DFT results

In experiments on CaSe (Fm-3m), the smallest direct gap is 4.9 eV. With DFT-HSE06, we obtain for rock-salt CaSe (Fm-3m) a computed minimum vertical gap between the valence and conduction bands of 4.04 eV.
With r²SCAN+D3(BJ), we obtain for a neutral O vacancy in ZrSn2O6 (P-31m) (27-atom cell, from the pure elements) a formation energy of 4.49 eV.
Calculations on the (011) PdSe2O6 surface (P21/c) (terminated by O over Se and O) with DFT-r2SCAN yield an E_surf of 0.74 J m-2.
With r²SCAN with HSE06 band edges, we obtain for the point defect F_S in Ga2ZnS4 (P-42m) (remark: further charges may be stable) a zero-phonon line for hole capture in charge state -1 of 2.20 eV, a relaxation energy E_rel (hole capture, initial charge -1) of 1.35 eV, a mean phonon energy ħω for hole capture at q = -1 of 19 meV, a lower limit on the Huang–Rhys factor for hole capture by a center of charge -1 of 70.3, a classical activation barrier to radiationless hole capture at a centre of charge -1 of 0.13 eV and an emission maximum assuming radiative hole capture by a center of charge -1 of 0.85 eV.